[r2SCAN] triclinic Zn₇Rh₄Mg (P-1): enthalpy of formation = -0.33 eV/atom
[r2SCAN] monoclinic SnLi₂O₃: enthalpy of formation = -2.06 eV/atom
[PBEsol] monoclinic Cd₂I₃Cl₃ (C2): enthalpy of formation = -0.76 eV/atom
[HSE06] Heusler AlNbNi₂: enthalpy of formation = -0.46 eV/atom
[r²SCAN+rVV10] SrPtO3 (Pnma): enthalpy of formation = -1.73 eV/atom
[r2SCAN] triclinic MoMg₂O₅ (P-1): enthalpy of formation = -2.60 eV/atom
[r2SCAN] tetragonal CuNbSc₂ (P4/mmm): enthalpy of formation = -0.04 eV/atom
[r2SCAN] orthorhombic AlMoYC (Pnma): enthalpy of formation = -0.46 eV/atom
[r²SCAN+rVV10] Pt2SnSiSe2 (P21): enthalpy of formation = -0.65 eV/atom
[r2SCAN] orthorhombic VNbHf (Imma): enthalpy of formation = 0.03 eV/atom
[SevenNet-0 (machine-learned potential)] A15 IrCr₃: enthalpy of formation = -0.16 eV/atom
[r2SCAN] trigonal SnSrSeO₆ (P312): enthalpy of formation = -1.69 eV/atom
[HSE06] monoclinic Mo₂Ta₅ (C2/m): enthalpy of formation = -0.17 eV/atom
[r2SCAN] tetragonal BiGaIn₅ (P4/mmm): enthalpy of formation = 0.06 eV/atom
[r2SCAN] monoclinic PbBaS₄ (C2): enthalpy of formation = -1.01 eV/atom
[r2SCAN] orthorhombic MnCr₃Ta₂ (Cmmm) (remark: doubtful: a missing or small moment may come from starting with too little spin, or none): enthalpy of formation = 0.26 eV/atom
[LDA] monoclinic AlIn₃P₂Sb₂ (C2) (remark: doubtful: it includes the strain energy of another functional's geometry): enthalpy of formation = -0.14 eV/atom
[r2SCAN] orthorhombic Al₂Co (Cmmm), ISPIN = 1: enthalpy of formation = -0.22 eV/atom
[r2SCAN] CuAu-ordered AlGaN₂: enthalpy of formation = -1.13 eV/atom
[r2SCAN] K7TaAs4 (Pmn21): enthalpy of formation = -0.63 eV/atom
[r²SCAN+rVV10] monoclinic NpY₂Rb₃Se₆ (C2/m): enthalpy of formation = -1.96 eV/atom
[PET-OMat-S (machine-learned potential)] monoclinic SnHgLi₂TeSe₃ (Cm): enthalpy of formation = -0.64 eV/atom
[HSEsol] m-ZrO₂: enthalpy of formation = -3.69 eV/atom [experimental value: formation enthalpy = -1101 kJ/mol (at 298.15 K)]
[HSE06] tetragonal AlInTiY (P4mm) (remark: not the ground state): enthalpy of formation = -0.37 eV/atom
[BEEF-vdW] orthorhombic LaTe₃ (Cmcm): enthalpy of formation = -1.06 eV/atom
[r²SCAN+rVV10] monoclinic ZrO₄C (P2₁/c): enthalpy of formation = -2.52 eV/atom
[r2SCAN] Li2CdGeF8 (Cmmm): enthalpy of formation = -2.78 eV/atom
[r²SCAN+rVV10] rhombohedral Sb₃Te₅ (R-3m): enthalpy of formation = -0.06 eV/atom
[vdW-DF3-opt2] nevskite (BiSe): enthalpy of formation = -0.32 eV/atom [experimental value: formation enthalpy = -48.1 kJ/mol (298.15 K, direct synthesis calorimetry)]
[SCAN] KScS2 (R-3m) (remark: doubtful: it includes the strain energy of another functional's geometry): enthalpy of formation = -2.09 eV/atom
[r2SCAN] Cd4AsSe2I (Aem2): enthalpy of formation = -0.58 eV/atom
[r2SCAN] rhombohedral SnPb₂Br₆ (R-3m) (remark: doubtful: it includes the strain energy of another functional's geometry): enthalpy of formation = -1.10 eV/atom